First-principles data

monoclinic LiLaS$_2$ [P2$_1$/c] was studied in r2SCAN, where its phonon entropy S$_{ph}$(50 K) equals 10.0 J/(mol K), its phonon entropy S$_{ph}$(100 K) equals 35.2 J/(mol K), its phonon entropy S$_{ph}$(200 K) equals 82.4 J/(mol K), its phonon entropy S$_{ph}$(298 K) equals 116.4 J/(mol K), its phonon entropy S$_{ph}$(600 K) equals 182.4 J/(mol K) and its phonon entropy S$_{ph}$(1000 K) equals 232.4 J/(mol K).
CsLi2Cl3 [Pbcn] was studied in r2SCAN+rVV10, where its heat capacity C$_v$ at 50 K equals 56.4 J/(mol K), its heat capacity C$_v$ at 100 K equals 89.4 J/(mol K), its heat capacity C$_v$ at 200 K equals 123.0 J/(mol K), its heat capacity C$_v$ at 298 K equals 135.6 J/(mol K), its heat capacity C$_v$ at 600 K equals 145.8 J/(mol K) and its heat capacity C$_v$ at 1000 K equals 148.2 J/(mol K).
Within r2SCAN+rVV10, monoclinic K$_2$NaAs$_2$ [C2/c] is found to have an energy above the ground-state hull of 79 meV per atom, a cohesive energy E$_c$ of 2.32 eV atom⁻¹, a Fermi-level density of states of 0.38 per eV per atom, a bare linear specific-heat coefficient γ$_b$ of 4.50 mJ/(mol K²) and a density ρ of 2.72 g/cm3.
Measurements on CoCO3 (R-3c) find a density of 4.13 g/cm³ (sphaerocobaltite), a bulk modulus of 125 GPa (calcite structure, powder, 300 K, high-pressure energy-dispersive XRD) and a heat capacity of 80.1 J/(mol K) (298 K). CoCO3 [R-3c] was studied in r2SCAN+U, where its crystal density (300 K) equals 4.15 g/cm3, its bulk modulus K$_0$ in the static approximation equals 128 GPa, its bulk modulus B at 0 K equals 123 GPa, its bulk modulus B at 300 K equals 121 GPa, its C$_p$(300 K) equals 78.0 J/(mol K) and its specific heat (300 K) equals 0.656 J g⁻¹ K⁻¹.